Task: estimate the HSE06 + spin-orbit coupling result for valence-band holes in PtPd3S4 (P42/m).
Answer: S at carrier concentration 1e+18 cm⁻³ and T = 600 K 674 uV/K, S at carrier concentration 1e+19 cm⁻³ and T = 600 K 489 uV/K, S at carrier concentration 1e+20 cm⁻³ and T = 600 K 292 uV/K and S at carrier concentration 1e+21 cm⁻³ and T = 600 K 103 uV/K

Task: estimate the r2SCAN+rVV10 shifted to the HSE06 gap result for ThHo3Rb3Te8 (R-3m) (remark: 4f levels left out).
Answer: computed absorption onset relative to the band gap 0.67 eV, lowest photon energy with direct absorption coefficient α_dir ≥ 10 μm⁻¹ 2.77 eV, direct contribution to the absorption coefficient at 589 nm 0.069 per μm and ideal solar cell efficiency for a 0.5 μm thick absorber with direct absorption only 10.1 %

Q: What does r2SCAN give for AlLuO3 (P63/mmc)?
A: The energy above hull (E_hull) is 83 meV per atom, the atomization energy per atom is 6.82 eV/atom and the ρ is 7.35 g/cc.
Experimentally, AlLuO3 (Pnma) has a density of 8.4 g/cm³ (298 K, Ce-activated).

Q: What does GW (G₀W₀@PBEsol) give for post-perovskite SnCaO3 (+2% uniaxial strain along [100], other dimensions held)?
A: The computed Eg is 3.95 eV.
When unstrained SnCaO3 (Pnma) is measured, the optical gap is 4.44 eV (at an unstated temperature).

Q: What does r2SCAN+rVV10 with HSE06 band edges give for a film of MgAl2O4(111) (Fd-3m) on Ta3N5(110) (Cmcm)?
A: The valence band offset Ev(MgAl2O4) − Ev(Ta3N5) is -1.83 eV and the conduction band offset Ec(MgAl2O4) − Ec(Ta3N5) is 3.21 eV.

Task: estimate the r2SCAN+rVV10 result for LaSeF (P63/mmc).
Answer: volume per atom 25.1 Å³/atom

Q: What does r2SCAN give for NbIr3 on top of Ge(111)?
A: The interface energy E_int is 1.46 J/m².

Q: What does r2SCAN with HSE06's shift give for amorphous Si0.62Ge0.29Ca0.09O1.91 (remark: a learned potential made the glass)?
A: The computed optical band gap Eg from the Tauc plot is 5.842 eV and the real part of the refractive index at 633 nm is 1.532.

Task: estimate the r2SCAN result for antimony-121 Mössbauer spectra of Ti4CSb2 (Pbam).
Answer: Sb Mössbauer shift δ (w.r.t. InSb) 1.34 mm/s, quadrupolar coupling constant at the Sb nucleus 5.55 mm/s, EFG tensor eigenvalue Vzz for Sb -12.7 ×10²¹ V/m² and EFG asymmetry parameter η at the Sb site 0.35

Task: estimate the r2SCAN result for Co0.49Fe0.4Hf0.11 glass (remark: a learned potential made the glass).
Answer: harmonic phonon specific heat at 500 K 0.341 J/g·K and harmonic phonon specific heat at 600 K 0.344 J/g·K

Task: estimate the r2SCAN+rVV10 result for Zr3Se2 (I4/mmm).
Answer: EFG tensor eigenvalue Vzz for Se 3.48 ×10²¹ V/m² and EFG asymmetry parameter η at the Se site 0.00

Q: What does r2SCAN give for GaMgLa (Pnma)?
A: The Ga 4p electron count per atom (filled states) is 2.9 and the occupied Ga 4p band center relative to the Fermi level is -1.56 eV.

Q: What does r2SCAN give for CuErSrS3 (Cmcm)?
A: The average electron effective mass is 0.61 mₑ.

Task: estimate the EAM (force field) result for CuZr4Mg (P4/mmm).
Answer: lowest zone-center optical phonon frequency (negative if imaginary) 77.97 cm-1

Task: estimate the r2SCAN+rVV10 result for Cs2Ag2UTe4 (C2/m).
Answer: minimum silver–tellurium bond distance d_min 2.82 Å, minimum uranium–tellurium bond distance d_min 3.08 Å and minimum cesium–tellurium bond distance d_min 3.67 Å

Task: estimate the v2-sregTM result for PbInTi4N2 (P-6m2) (on the lattice of Ti4InGeN2).
Answer: computed Eg 0.00 eV

Task: estimate the r2SCAN result for the neutral selenium vacancy (V_Se) (site 1 of 3) in a sheet of Zr2Se3Te (36-atom cell, from the pure elements).
Answer: defect formation enthalpy ΔHf 3.21 eV

Task: estimate the r2SCAN result for YS2 (C2/m) (at 300 K).
Answer: median mean free path Λ of thermal energy carriers 36 nm, median vg (heat carriers) 2.8 km/s and median heat-carrier lifetime 11 ps

Task: estimate the r2SCAN result for RhInCa2O6 (P21/c).
Answer: energy above hull (E_hull) 45 meV per atom, atomization energy per atom 4.95 eV/atom and ρ 5.39 g/cc

Q: What does r2SCAN+D3(BJ) give for Bi2STeCl2 (P3m1)?
A: The lowest zone-center optical phonon frequency (negative if imaginary) is 20.13 cm-1.

Task: estimate the HSE06 result for KAgMnBr4 (P21/m).
Answer: largest absolute integrated magnetization in any Mn atomic sphere 4.40 Bohr magnetons

Q: What does r2SCAN give for AgCu5BaP2 (P4/mmm)?
A: The ε2^inter(0.5 eV) is 6.8, the ε2^inter(0.75 eV) is 11, the ε2^inter(1 eV) is 16, the ε2^inter(1.25 eV) is 16, the ε2^inter(1.5 eV) is 11 and the ε2^inter(2 eV) is 15.

Task: estimate the HSE06 result for La2Al3Si (Pmm2).
Answer: polycrystalline shear modulus in the Voigt-Reuss-Hill approximation 59.83 GPa, Young's modulus (Voigt–Reuss–Hill average) 141.3 GPa, ν_VRH 0.181, isotropic aggregate VP 5.877 km/s, isotropic aggregate VS 3.669 km/s and Debye characteristic temperature from elastic data 416.7 K

Task: estimate the r2SCAN+D3(BJ) result for C8H18P2O4 (C2/m).
Answer: ρ 1.263 g/cc, average nearest-neighbor distance 1.136 Å, unit cell dimension a 12.89 Å, unit-cell edge length b 6.714 Å, c 7.692 Å and ∠(a, c) of the conventional cell 108.5 degrees

Task: estimate the EAM (force field) result for NiPtCo4 (P6/mmm).
Answer: lowest zone-center optical phonon frequency (negative if imaginary) -92.58 cm-1

Task: estimate the r2SCAN result for Co5Mn7Po2 (Amm2) (remark: the magnetic order is undecided).
Answer: largest site-resolved magnetic moment 3.74 Bohr magnetons, magnetisation μ0M 0.00 T, absolute spin polarisation at the Fermi level 0.00 % and magnetic energy difference ΔE = E_other − EFM (lowest-energy other order) -86.7 meV per magnetic atom

Q: What does LDA give for NiCo3Zr8 (P422) (remark: doubtful: it includes the strain energy of another functional's geometry)?
A: The mixing enthalpy with respect to I4/mcm Zr2Co and I4/mcm Zr2Ni is -1.140 meV per atom.

Task: estimate the PBEsol result for CoHf2N (Cmcm) (-1.6% uniaxial strain along [010]).
Answer: lowest zone-center optical phonon frequency (negative if imaginary) 56.29 cm-1

Task: estimate the r2SCAN+U result for Li4CuWO6 (C2).
Answer: volume per atom 9.0 Å³/atom

Task: estimate the r2SCAN+rVV10 result for S2Br2 (Aea2).
Answer: energy above hull (E_hull) 0.0 meV per atom, atomization energy per atom 2.33 eV/atom and ρ 3.26 g/cc

Task: estimate the r2SCAN result for Ca5Si2N6 (C2/m).
Answer: bulk elastic modulus 104 GPa

Task: estimate the r2SCAN+rVV10 result for AgB2AsO6 (C2/c).
Answer: B/G 1.85, longitudinal sound velocity vL 4.26 km/s, shear-wave speed cs 2.39 km/s, average speed of sound 2.66 km/s, Debye temperature 349 K and minimum lattice contribution to the thermal conductivity 0.98 W/m·K